Ag3K2CsAs2 (space group R-3m, no. 166)
functional: r2SCAN+rVV10
lattice thermal conductivity along a at 300 K by the Boltzmann equation in r2SCAN: 1.15 W/(m K)
lattice thermal conductivity along b at 300 K by the Boltzmann equation in r2SCAN: 1.15 W/(m K)
lattice thermal conductivity along c at 300 K by the Boltzmann equation in r2SCAN: 1.13 W/(m K)
free path beyond which half of the heat is carried at 300 K by the Boltzmann equation in r2SCAN: 18.1 nm
mean lattice thermal conductivity with one isotope of each element at 300 K by the Boltzmann equation in r2SCAN: 1.14 W/(m K)
share of the heat-carrying phonons' scattering that is by four-phonon collisions at 300 K by the Boltzmann equation in r2SCAN: 14.1 %

Cu2Sb-type AlMnGe (space group P4/nmm, no. 129), biaxially strained by -2.25% in the (001) plane
functional: DFT (PBEsol)
density of states within about 0.2 eV of the Fermi level: 0.506 states/eV per atom
spin polarisation near the Fermi level: -28.13 %
largest spin moment on one atom: 1.906 μB
energy relative to the unstrained cell: 12.67 meV/atom
mean in-plane stress, positive in tension: -6.506 GPa
observed: unstrained AlMnGe (P4/nmm): ordered moment 1.4 μB (powder, for Mn, neutron diffraction)